Formula  Space group  Case  Theory  Remark  Result  experiment
MoNi5RuTa  Pmm2, No. 25  -  r²SCAN  -  formation energy -0.11 eV/atom  -
FeLiO6Si2 pyroxene  P2_1/c, No. 14  -  r2SCAN+U  -  bulk modulus 95 GPa  -
Mg2Sc2Te5  P6_3/mmc, No. 194  -  r2SCAN+rVV10  -  magnetic moment 0.00 μB/atom  -
LiMg2Ni  P4/mmm, No. 123  keeping the Mg2PdNi lattice  WC  -  computed band gap 0.00 eV  -
AuCaIn2  Cmcm, No. 63  dilute Al impurity  r²SCAN  it replaces In  heat of solution at saturation 0.20 eV; change of volume -6.4 Å³ per solute atom  -
Cl8Cu2KTe  P-1, No. 2  -  r2SCAN+rVV10  -  volume 26.3 Å³/atom  -
Cu3Rh3S8  R-3m, No. 166  -  r²SCAN  -  absorption of a small sphere in water (400 to 700 nm) 13 μm²/μm³; absorption of a small sphere in water (700 to 1350 nm) 6.6 μm²/μm³  -
Na2Cu2MnS4  C2/m  -  r²SCAN  -  mean Bader charge (Na) 0.87 e; mean Bader charge (Cu) 0.53 e; mean Bader charge (Mn) 1.33 e; mean Bader charge (S) -1.03 e  -
FeNb3Se8  P-3m1, No. 164  -  r2SCAN+rVV10  -  magnetic moment 0.00 μB/atom  -
Cu6Zn  R-3, No. 148  -  HSE  -  density of states within about 0.4 eV of the Fermi level 0.234 states/eV per atom  -
AgPt6Sc  P4/mmm, No. 123  +0.8% (001) biaxial strain  MACE-MPA-0 (machine-learned potential)  -  volume 16.2 Å³/atom  -
AlIn7P8  F-43m, No. 216  magnesium-on-indium substitution (Mg_{In}), 24g position, fractional coordinates 0.0, 0.25, 0.25, growth environment where the defect forms most readily  r2SCAN+rVV10 with HSE06 band edges  -  formation energy with Fermi level in mid gap 0.43 eV  -
ScHf5P6  C2/m  -  r²SCAN  -  interband ε2 (3 eV) 9.2; interband ε2 (5 eV) 10  -
CaGeO8P2  C2/c, No. 15  n-type conduction  HSE06 + SOC  -  highest power factor over relaxation time (with a coefficient of at least 100 microvolt per K, 300 K) 3.4 ×10¹⁰ W/(m K² s); highest power factor over relaxation time (with a coefficient of at least 100 microvolt per K, 600 K) 15 ×10¹⁰ W/(m K² s)  -
Y3Ga/a-HfO2  -  -  r²SCAN  a learned potential made the glass  work function of the parted electrode 3.070 eV  -
Cu5Na2O14Si4  P-1, No. 2  (010) surface, Cu-terminated, with CuO beneath  r²SCAN  -  moment within spheres of topmost atoms (Cu) 0.55 μB  -
Ag2Cu3Ni  P-3m1, No. 164  +2% strain applied along the [0001] axis  r2SCAN+SOC  -  volume 13.5 Å³/atom  -
strontium tungstate (SrWO4)  P2/c, No. 13  (010) surface, 11.6 Å slab  HISS  doubtful: it includes the strain energy of another functional's geometry  surface energy 0.47 J/m2  -
Bi4Si3O12  I-43d  -  r²SCAN  -  computed least direct gap with spin-orbit coupling 4.02 eV  optical gap = 4.35 eV (single crystal, transmission cut-off wavelength)
Al8Fe3Ru4  R-3m, No. 166  -  r²SCAN  -  density 6.43 g/cm³; energy above competing phases 142 meV/atom; cohesive energy 5.00 eV/atom; states at Fermi level 0.36 per eV per atom  -
KVCl6  F-43m  neutral K vacancy, 32-atom cell, from the pure elements  GGA-PBEsol  -  formation energy 4.84 eV  -
interface of PbSn0.25Ti0.75O3 with CaHfO3, pseudomorphic on SrTiO3(001)  -  -  a dielectric-dependent hybrid + SOC  this method failed a lab check: barrier for electrons  electron barrier from the first layer into the second 2.78 eV  -
CrCs3O4  C2, No. 5  -  HSE  -  computed least direct gap 2.44 eV  -
SSeZn2  Pna2_1, No. 33  light: 405, lifetime: 1, gap: HSE06, bands: semilocal  AMSET (on r2SCAN's bands)  -  mobility of electrons in the cell 337.2 cm²/(V s); mobility of holes in the cell 25.4 cm²/(V s)  -